Simulation summary

formula; symmetry; system; theory; remark; electron effective mass [electron masses]; experiment
Ga4 Hg1 Mn1 S8; P-4, #81; -; r2SCAN meta-GGA; -; 0.29; -
Ir1 Li1 Nb1 Tl1; F-43m, #216; -; WC; -; 0.35; -
Ca1 O6 Pd3; Cmmm, #65; -; r2SCAN meta-GGA; -; 2.20; -
C2H12Ga2N2; P2_1/c, #14; -; rVV10; -; 1.00; -
2H-tungsten disulphide; -; +2.4% shear strain between [11-20] and [1-100]; rVV10; doubtful; 0.57; -
Ba3 Ge2 O6 Sr1; P-3m1, #164; -; rSCAN; -; 0.77; -
Cr1 Cs2 F6 I1; I4/mmm, #139; -; r2SCAN+U; -; 0.81; -
Br8 Hg1 Li3 Tl3; R-3m, #166; -; r2SCAN+rVV10; -; 0.63; -
O13 P3 W2; P-1, #2; -; r2SCAN+U; -; 6.20; -
Ga3Al3B2P8; R3m; -; r2SCAN meta-GGA; -; 0.29; -
Ag2 Be1 Ge1 O4; I-4, #82; -; HSE06 hybrid DFT; -; 0.35; -
Al1 Au1 Se2; P4_2/m, #84; -; mBJ; -; 0.73; -
Be2 F6 Sr1; C2/c, #15; -; r2SCAN meta-GGA; -; 0.58; -
Ba1 I1 O4 Os1; C2/m, #12; -; r2SCAN+rVV10; -; 8.10; -
F6 Mg1 Rb4; R-3c, #167; -; r2SCAN meta-GGA; -; 0.56; -
Al1 O6 Ta1 Ti1; P-31c, #163; -; r2SCAN meta-GGA; -; 1.30; -
C6H3F3; C2/c, #15; -; HSE06+D3; -; 3.10; -
Cu1 In5 S8; C2, #5; -; r2SCAN meta-GGA; -; 0.20; Cu1 In5 S8 (alloy, Fd-3m): electron mass 0.2 m_e (fit to temperature-dependent Hall data)
As2 Be2 O7; C2/c, #15; -; r2SCAN meta-GGA; -; 0.58; -
Li2TlPdBr6; P-1; -; r2SCAN+rVV10; -; 1.60; -
Gd3 Nb1 O7; Cmcm, #63; -; r2SCAN meta-GGA; -; 1.90; -
NaCaSb; F-43m; -; TASK; -; 0.58; -
As1 Br1 Cd1 Hg1; P2/m, #10; -; r2SCAN+rVV10; -; 0.19; -
Mo1 O12 W3; Pmm2, #25; +1% biaxial strain in the (010) plane, other dimensions held; DFT (PBEsol); doubtful; 0.23; -
As2 Cl4 F6; P4/n, #85; -; r2SCAN+rVV10; -; 3.30; -
Al1 Pt2 Sb1 Ti2; I-42d, #122; -; r2SCAN meta-GGA; -; 0.76; -
Sc1 Se3 Sm1; Cmcm, #63; -; r2SCAN meta-GGA; -; 0.59; -
HgZn3Te4; I-42m; carriers: both; HSE06 with spin-orbit coupling where it matters; -; 0.10; -
C5HF4N; Pnma; -; r2SCAN+rVV10; -; 2.90; -
Br8 Cu2 K1 V1; P-1, #2; -; r2SCAN+rVV10; -; 2.70; -
Bi5 Cu2 K3 S10; Pnnm, #58; -; r2SCAN+rVV10; -; 0.50; -
Cs2 F8 I1 K1; I-4m2, #119; -; r2SCAN meta-GGA; -; 6.30; -